Formula	Space group	Case	experimental value	Method	Remark	Result
Al₂CdLaPt₂	P3̄m1	-	-	mBEEF	-	density of states within about 0.2 eV of the Fermi energy 0.412 states/eV per atom
Al₂CuTi	Imm2	on the lattice of CoCuAl2	-	hybrid DFT (HSE06)	-	lowest optical-branch frequency at the BZ center (negative for an imaginary mode) 201.4 cm-1
Ir2RhAl3	Cmmm	-	-	PET-OMat-S (machine-learned potential)	-	lowest optical-branch frequency at the BZ center (negative for an imaginary mode) 104.8 cm-1
C9H12BrN3O4S	P-1	-	-	r2SCAN+rVV10 shifted to the HSE06 gap	-	long-wavelength refractive index 1.78; optical permittivity ε_opt 3.17; optical constant n at 589 nm 1.84; Δn (long-wavelength limit) 0.407; birefringence at a wavelength of 589 nm 0.523; Abbe number 14
beta-GaS	P6₃/mmc	-	smallest direct gap 3.05 eV, band gap 2.4 eV (approximate)	hybrid DFT (HSE06)	-	calculated smallest direct band-gap energy Eg,dir 2.76 eV; calculated band gap with SOC 2.33 eV
V₃B₂(100) grown on Ta₂B(001)	-	-	-	r2SCAN+rVV10	-	ideal work of separation (W_sep) 5.78 J/m2; minimum interfacial distance 1.74 Å; contact potential Vc -1.55 eV
AuLa₂Rh₂	Cmmm	-	-	PBEsol with spin–orbit coupling	-	ρ (I ∥ a) at 300 K 46 micro-ohm cm; resistivity ρb at T = 300 K 94 micro-ohm cm; ρc(300 K) 64 micro-ohm cm
Ba₂Ga₃Si₂	C2/m	-	-	DFT (r2SCAN)	-	real dielectric function ε1(633 nm) 8.1; dielectric loss factor ε″ at 633 nm wavelength 19
BaMg2Ag2	I4/mmm	-	-	DFT-PBEsol	-	lowest optical-branch frequency at the BZ center (negative for an imaginary mode) 82.05 cm-1
Ba2HfO4	Pbam	electrons	-	HSE06 with spin–orbit coupling	-	maximum power factor per unit relaxation time (PF/τ) at 300 K 3.8 ×10¹⁰ W/(m K² s); maximum power factor per unit relaxation time (PF/τ) at 600 K 10 ×10¹⁰ W/(m K² s); maximum power factor per unit relaxation time (PF/τ) at 900 K 19 ×10¹⁰ W/(m K² s)
CsMg₂P₂Rb	P4mm	-	-	PET-MAD-S 1.6 (machine-learned potential)	-	average volume per atom 28.0 A^3/atom
NaP₂PtRb	Cmcm	-	-	DFT (r2SCAN)	-	incompressibility 31 GPa
As₃GeInZn	Cm	Ge on the In site (Ge_In)	-	hybrid DFT (HSE06)	-	donor level (+1/0) above Ev 0.30 eV; donor ionization energy (+1/0) 0.00 eV
a-Ga₀.₈In₀.₂O₁.₂₉N₀.₁₄/4H-SiC	-	-	-	DFT (r2SCAN)	a learned potential made the glass	mass density of the insulator 5.459 g/cm^3; optical permittivity of the dielectric 3.911
IrRbS₂	P3̄m1	-	-	PET-MAD-S 1.6 (machine-learned potential)	-	incompressibility 70 GPa
AlSbTa₆	Pm3̄	(201) facet	-	DFT (r2SCAN)	-	surface energy 2.27 J/m2
CrNb2O6	C2/c	-	-	hybrid DFT (HSE06)	-	largest absolute integrated magnetization in any Cr atomic sphere 2.98 μ_B
Ba2BN2F	Pnma	-	-	DFT (r2SCAN)	-	effective mass of electrons along the crystallographic b axis 0.56 m0; c-axis electron effective mass 1.2 m0; electron effective mass along a 1.4 m0
MoPb₄Sn₁₁Te₁₆	I4/mmm	-	-	r2SCAN+rVV10	-	ΔEf -0.27 eV per atom
Rb2Ac2USe6	C2/m	-	-	r2SCAN+rVV10 shifted to the HSE06 gap	-	calculated absorption onset relative to the band gap 0.11 eV; direct absorption onset at α = 10 μm⁻¹ 3.94 eV; optical absorption coefficient for vertical transitions at a wavelength of 589 nm 0.00 per μm; η_max of an ideal 0.5 μm thick solar cell (direct transitions only) 2.3 %
AgSe₂Sn₂Te	Cmc2₁	-	-	r2SCAN+rVV10	-	ΔEf -0.23 eV per atom
film of YIn on In₂AsP(001)	-	-	-	r2SCAN with HSE06 band edges	this method failed its lab check	φBn -0.44 eV; φBp 1.19 eV
Fe7Co2	P-3m1	-	-	DFT (r2SCAN)	-	incompressibility 195 GPa
F₆KSiTl	P312	-	-	DFT (r2SCAN)	-	Si 3p orbital occupancy per atom 0.6; mean energy of the filled silicon 3p states measured from the valence band edge -4.55 eV; F 2p orbital occupancy per atom 5.7; mean energy of the filled fluorine 2p states measured from the valence band edge -2.41 eV